formula	symmetry	case	method	remark	result	measured
tetragonal AsSnYb	P4/nmm	-	r2SCAN	the magnetic order is undecided	site magnetic moment (max.) 0.18 μB; saturation magnetic polarisation Js 0.00 T; abs(P(EF)) 0.0 %; energy change from FM to the most stable non-FM ordering -1 meV per magnetic atom	-
orthorhombic titanium(III) oxide	Pbcn	-	r2SCAN	-	total magnetic moment per atom 0.39 Bohr magnetons per atom	-
orthorhombic Ba2Bi2Ra7S6	Imm2	-	r2SCAN+rVV10	-	total magnetic moment per atom 0.00 Bohr magnetons per atom	-
cubic AcAu2In	Fm-3m	-	r2SCAN	-	V/N 25.2 Å³/atom	-
cubic BCaPt	P213	-	PBE	-	theoretical density 7.94 g cm⁻³; E_compound − E_competing phases 103 meV atom⁻¹; crystal binding energy relative to isolated atoms 5.17 eV atom⁻¹; total DOS at the Fermi energy 0.69 per eV per atom	-
tetragonal Bi2IO4Y	P4/mmm	-	r2SCAN	-	electron Fröhlich coupling constant α 1.22; Eb of the large electron polaron 51.3 meV; mode-averaged longitudinal polar-optical phonon energy 42 meV; electronic dielectric constant used for the polaron calculation 5.94; total (electronic + ionic) dielectric constant used for polaron modeling 25.0	-
monoclinic CrF4Na2	P21/c	-	r2SCAN+U fit to orders	-	magnon bandwidth from energy mapping 4 meV; Curie-Weiss temperature from energy mapping 16 K; spin wave stiffness coefficient from exchange constants fitted to spin configurations 4 meV Å²	Curie-Weiss temperature 0 K
tetragonal ordered Ga0.5Al0.5N	P4/mmm	+0.75% uniaxial strain parallel to [110]	PET-OMat-S (machine-learned potential)	-	V/N 9.1 Å³/atom	-
Co3MnS4	Pm	-	r2SCAN	-	theoretical density 3.97 g cm⁻³; E_compound − E_competing phases 34 meV atom⁻¹; crystal binding energy relative to isolated atoms 4.28 eV atom⁻¹	-
hexagonal LiZn3	P63/mmc	-	PW91	doubtful: it includes the strain energy of another functional's geometry	mixing energy relative to Li and Zn in the P63/mmc structure -182.0 meV atom⁻¹	-
orthorhombic AlLi3S4Zn	Pna21	-	r2SCANh	-	total magnetic moment per atom 0.00 Bohr magnetons per atom	-
monoclinic Ge2PdS2Se2	P2/m	-	r2SCAN+rVV10	-	ΔEf -0.36 eV atom⁻¹	-
monoclinic Hg2PbS3	C2	-	HSE06+D3	-	ΔEf -0.34 eV atom⁻¹	-
triclinic O13Y2Zr5	P1	-	PBE	-	theoretical density 5.72 g cm⁻³; E_compound − E_competing phases 5 meV atom⁻¹; crystal binding energy relative to isolated atoms 7.47 eV atom⁻¹	-
tetragonal Cu6S4Tl	I4/mmm	-	r2SCAN	-	theoretical density 6.46 g cm⁻³; E_compound − E_competing phases 23 meV atom⁻¹; crystal binding energy relative to isolated atoms 3.65 eV atom⁻¹; total DOS at the Fermi energy 0.40 per eV per atom	-
cadmium telluride	-	-	GW (G0W0@PBE)	-	calculated band gap Eg 1.37 eV	band gap 1.44 eV
tetragonal Be2CoSi	I4/mmm	-	anisotropic Eliashberg theory in r2SCAN	-	r2SCAN superconducting critical temperature from the anisotropic Eliashberg equations 10.7 K	-
monoclinic Mo(OH)3·H2O	Pc	-	r2SCAN+U+rVV10	-	theoretical density 3.38 g cm⁻³; E_compound − E_competing phases 27 meV atom⁻¹	-
BaLuF5	I4/mcm	-	r2SCAN	-	theoretical density 7.00 g cm⁻³; E_compound − E_competing phases 30 meV atom⁻¹; crystal binding energy relative to isolated atoms 5.85 eV atom⁻¹	-
orthorhombic Be3MnN3	Cmcm	-	r2SCAN	-	V/N 7.6 Å³/atom	-
AlB2-type YB2	P6/mmm	-1% uniaxial strain along [11-20]	LDA	-	wavenumber of the lowest-lying optical phonon at the Brillouin zone centre (negative if imaginary) 359.7 cm⁻¹	-
antimonselite (antimony selenide)	-	freestanding sheet, 2 monolayers	rVV10	-	cleavage energy 0.50 J/m2	-
rhombohedral Mn2O4Sr	R-3m	-	r2SCAN+U+rVV10	-	V/N 13.3 Å³/atom	-
1212-type Ba2Cu2O7TlY	-	-	r2SCAN+rVV10	-	ΔEf -2.13 eV atom⁻¹	-
rhombohedral BaHfO6SnSr	R-3m	m/n superlattice, m = 2, n = 2	PBE0@PBE	-	calculated band gap Eg 5.50 eV	-
hexagonal La2O3	P-3m1	(0001) surface, 6.0 Å film	HSE06@PBE	-	calculated band gap Eg 5.41 eV	bulk La2O3 (P-3m1): band gap 5.5 eV (optical edge)
hexagonal GeInLa	P63/mmc	-	PBEsol	without LO-TO splitting	maximum zone-center phonon frequency (no LO-TO splitting) 217 cm⁻¹	-
rhombohedral H5Li2Ta	R-3m	-	r2SCAN	-	total magnetic moment per atom 0.00 Bohr magnetons per atom	-
Li2AuIn	F-43m	-	r2SCAN	-	theoretical density 7.96 g cm⁻³; crystal binding energy relative to isolated atoms 2.77 eV atom⁻¹; total DOS at the Fermi energy 0.29 per eV per atom	-
orthorhombic GaPt2Sc2	Immm	-	r2SCAN	-	theoretical density 10.06 g cm⁻³; crystal binding energy relative to isolated atoms 5.60 eV atom⁻¹; total DOS at the Fermi energy 0.511 per eV per atom	-
tetragonal AlReSi	I4mm	-	r2SCAN	-	total magnetic moment per atom 0.00 Bohr magnetons per atom	-
ErSeI	Pmmn	-	r2SCAN+rVV10	4f levels left out	calculated band gap Eg 2.52 eV	-